Simulation summary

When SrCuIn5 [P4/mmm] is calculated with r2SCAN, the bare intraband plasma frequency ħω_p is 6.13 eV, the lowest unscreened intraband plasma energy over electric-field directions is 5.56 eV, the energy of the lowest plasmon mode is 11.38 eV, the Q_LSP (−ε′/ε″) at 633 nm is 1.1, the solar energy absorption of an opaque layer is 23 % and the visible light transmittance of a 10 nm film is 21 %.
We ran r2SCAN on hcp Ni [P63/mmc] and found that its bare intraband plasma frequency ħω_p is 7.16 eV, its lowest unscreened intraband plasma energy over electric-field directions is 6.82 eV, its Q_LSP (−ε′/ε″) at 633 nm is 0.83, its solar energy absorption of an opaque layer is 27 %, its visible light transmittance of a 10 nm film is 21 % and its bandwidth of hyperbolic dispersion is 0.00 eV. As measured, Ni (Fm-3m) has a plasma energy of 4.88 eV (Drude fit by eye to infrared optical constants).
We ran r2SCAN on Nd2MgNi2 [P4/mbm] and found that its bare intraband plasma frequency ħω_p is 3.29 eV, its lowest unscreened intraband plasma energy over electric-field directions is 3.13 eV, its energy of the lowest plasmon mode is 12.75 eV, its Q_LSP (−ε′/ε″) at 633 nm is 0.26, its solar energy absorption of an opaque layer is 36 % and its visible light transmittance of a 10 nm film is 21 %.
We ran r2SCAN on MgZn6Ga6 [Immm] and found that its bare intraband plasma frequency ħω_p is 6.71 eV, its lowest unscreened intraband plasma energy over electric-field directions is 5.91 eV, its energy of the lowest plasmon mode is 13.25 eV, its Q_LSP (−ε′/ε″) at 633 nm is 1.5, its solar energy absorption of an opaque layer is 14 % and its visible light transmittance of a 10 nm film is 9 %.
When BaPtGa4 [Pmma] is calculated with r2SCAN, the bare intraband plasma frequency ħω_p is 4.07 eV, the lowest unscreened intraband plasma energy over electric-field directions is 3.91 eV, the energy of the lowest plasmon mode is 12.51 eV, the Q_LSP (−ε′/ε″) at 633 nm is 0.06, the solar energy absorption of an opaque layer is 42 % and the visible light transmittance of a 10 nm film is 21 %.
We ran r2SCAN on Ca3Ni3Si2 [Pnma] and found that its bare intraband plasma frequency ħω_p is 2.36 eV, its lowest unscreened intraband plasma energy over electric-field directions is 1.20 eV, its energy of the lowest plasmon mode is 13.37 eV, its Q_LSP (−ε′/ε″) at 633 nm is 0.54, its solar energy absorption of an opaque layer is 42 % and its visible light transmittance of a 10 nm film is 43 %.
When V5Ni4P4 [I4/m] is calculated with r2SCAN, the bare intraband plasma frequency ħω_p is 2.34 eV, the energy of the lowest plasmon mode is 22.01 eV, the solar energy absorption of an opaque layer is 43 %, the visible light transmittance of a 10 nm film is 24 %, the bandwidth of hyperbolic dispersion is 0.00 eV and the ⟨ε2^inter⟩ (800–2500 nm) is 44.